{"compound": "rhombohedral IrFe₃Hf₂", "space_group": "R3̄m", "method": "r2SCAN+SOC", "μ₀M_spin [T]": 0.88}
{"compound": "tetragonal LaBaSbO", "space_group": "P4/nmm", "method": "the study of doping limits (r2SCAN+rVV10, against HSE06's band edges)", "upper limit of the Fermi level under n-type doping, measured down from the CBM [eV]": -0.99}
{"compound": "monoclinic C₆H₁₀N₈O₈Zn₃", "space_group": "P2₁/c", "method": "r2SCAN+rVV10", "C46 [GPa]": 5.8}
{"compound": "tetragonal Au₂FeSb", "space_group": "I4/mmm", "method": "WC", "remark": "not the ground state", "density of states within about 0.2 eV of the Fermi energy [states/eV per atom]": 1.063, "mean magnitude of the group velocity on the Fermi surface [10⁵ m/s]": 3.030, "spin polarisation near the Fermi level [%]": -58.94, "largest on-site spin moment [μB]": 2.729}
{"compound": "Ba3Sn4Ge2", "space_group": "P-3m1", "system": "(10-13) surface", "method": "r2SCAN", "surface energy [J m-2]": 0.57}
{"compound": "monoclinic Al₈AuAgNi₂Sr₄", "space_group": "Cm", "method": "PBEsol", "density of states within about 0.4 eV of the Fermi energy [states/eV per atom]": 0.459, "formation energy referenced to the Amm2 phases of Sr₂NiAuAl₄ and Sr₂NiAgAl₄ [meV per atom]": 0.413}
{"compound": "Mn2GeS4", "space_group": "Pnma", "system": "(121) surface, ending in S over 2 S", "method": "r2SCAN", "unoccupied surface-state position below the conduction band edge [eV]": 0.93, "mean tensile surface stress (τ11 + τ22)/2 [N/m]": 1.3}
{"compound": "Ca2PdAl7", "space_group": "P-4m2", "method": "r2SCAN", "EFG tensor eigenvalue Vzz for Ca [×10²¹ V/m²]": 0.84, "EFG asymmetry (Ca)": 0.63, "modulus of the calcium nuclear quadrupole coupling e²Qq/h [MHz]": 0.827, "highest nuclear quadrupole resonance frequency of calcium [MHz]": 0.170, "EFG tensor eigenvalue Vzz for Pd [×10²¹ V/m²]": -3.19, "EFG asymmetry (Pd)": 0.00}
{"compound": "CeHf3O8", "space_group": "P-1", "system": "(010) surface, ending in O over O and O, from the bulk band edges", "method": "r2SCAN", "VBM depth below vacuum [eV]": 7.33}
{"compound": "R-3m Sb(0001) on P212121 BaSiO3(001)", "method": "r2SCAN+rVV10 with HSE06 band edges", "remark": "this method failed a lab check: a barrier's change between two metals on one substrate", "electron Schottky barrier [eV]": 3.87, "hole Schottky barrier [eV]": 2.59}
{"compound": "orthorhombic MnSbS₂Cl", "space_group": "Pnma", "method": "r2SCAN+rVV10", "Pugh's ratio B/G": 1.66, "longitudinal elastic wave velocity (vl) [km s⁻¹]": 4.30, "transverse acoustic velocity [km s⁻¹]": 2.48, "mean sound speed [km s⁻¹]": 2.75, "θD [K]": 294, "minimum lattice thermal conductivity κ_min [W m-1 K-1]": 0.66}
{"compound": "monoclinic Ba₆As₂PN", "space_group": "P2₁/c", "method": "r2SCAN+rVV10", "average electron effective mass [m0]": 0.33}
{"compound": "monoclinic Mo₂WV₂", "space_group": "C2/m", "method": "r2SCAN", "bulk modulus K [GPa]": 251}
{"compound": "monoclinic Co₂CuCl₆", "space_group": "C2/c", "method": "r2SCAN+U+rVV10", "magnetic moment [μB/atom]": 0.00}
{"compound": "hcp cobalt", "space_group": "P6₃/mmc", "observed": "longitudinal speed of sound 5.827 km/s (298 K), transverse speed of sound 3.04 km/s (polycrystal), Debye temperature 445 K (hcp)", "method": "rev-vdW-DF2", "compressional wave velocity vp [km s⁻¹]": 6.41, "transverse speed of sound [km s⁻¹]": 3.50, "θD [K]": 527}
{"compound": "cubic SiCl₄ (tetrachlorosilane)", "space_group": "I4̄3m", "system": "on the lattice of SiBr4", "method": "rev-vdW-DF2", "onset of the high-absorption region (α ≥ 10/μm) [eV]": 6.423, "reflectance (589 nm) [%]": 5.500, "refractive index at a wavelength of 589 nm": 1.613, "extinction coefficient at 589 nm": 0.000, "refractive index at a wavelength of 193 nm": 2.164, "extinction coefficient at 193 nm": 0.148}